[rVV10] α-cadmium phosphide (P4₂/nmc, tetragonal): mean atomic volume = 24.8 Å³ per atom; vs measured: Cd3P2 (Pn-3m): volume 22.25 Å³/atom (diffraction)
[r2SCAN] Ag7SeS3 (Cm): density of states at the Fermi level = 0.35 per eV per atom
[r2SCAN] CuNiPt (I4mm, tetragonal): nickel site moment = 0.78 Bohr magnetons, platinum site moment = 0.20 Bohr magnetons, copper site moment = 0.05 Bohr magnetons
[r2SCAN+rVV10] Hg3PuS2Cl6 (C2/m): total magnetic moment per atom = 0.33 μ_B/atom
[r2SCAN+U] NiO₆Pt₂Rb₂ (C2/m, monoclinic): paramagnetic Curie temperature θp = -1.5 K
[r2SCAN] Ag₅Sr (P6/mmm, hexagonal): avg. on-site spring constant k of Sr = 44 N/m, avg. on-site spring constant k of Ag = 76 N/m
[mBJ] In₂MgSe₂Te₂ (C2, monoclinic) (remark: doubtful): reciprocal of the direction-averaged inverse hole effective mass = 0.417 m_e
[r2SCAN] Cu₂InLaSn (P4/nmm, tetragonal): ρ = 7.76 g cm⁻³